{"compound": "NaCuSe", "space_group": "P4/nmm", "system": "temperature: 300", "expt.": "volume 19.11 Å³/atom (diffraction)", "method": "PET-MAD, anharmonic (SCPH), at 300 K, on a structure that the potential relaxed and DFT didn't", "SCPH atomic volume at 300 K using a machine learning interatomic potential [Å³/atom]": 19.17, "vibrational entropy at 300 K by SCPH in a learned potential [J/(mol K)]": 118.5}
{"compound": "CsRbNa2O4", "space_group": "P-3m1, no. 164", "system": "temperature: 300", "method": "PET-OMat, anharmonic (SCPH), at 300 K (on a structure that the potential relaxed and DFT didn't)", "SCPH atomic volume at 300 K using a machine learning interatomic potential [Å³/atom]": 18.92, "vibrational entropy at 300 K by SCPH in a learned potential [J/(mol K)]": 261.6}
{"compound": "Na2Li2Ag2Se3", "space_group": "I4mm, no. 107", "system": "temperature: 300", "method": "PET-MAD, anharmonic (SCPH), at 300 K, on a structure that the potential relaxed and DFT didn't", "SCPH atomic volume at 300 K using a machine learning interatomic potential [Å³/atom]": 21.27, "vibrational entropy at 300 K by SCPH in a learned potential [J/(mol K)]": 342.9}
{"compound": "Cs2TeI6", "space_group": "Fm-3m", "system": "temperature: 300", "method": "PET-OMAD, anharmonic (SCPH), at 300 K (on a structure that the potential relaxed and DFT didn't)", "SCPH atomic volume at 300 K using a machine learning interatomic potential [Å³/atom]": 45.26, "vibrational entropy at 300 K by SCPH in a learned potential [J/(mol K)]": 542.7}